First-principles data

formula, functional, T_Debye [K], observed
naquite (iron monosilicide), PBE0, 665, "Debye temperature 690 K (from elastic constants, ultrasonic elastic constants)"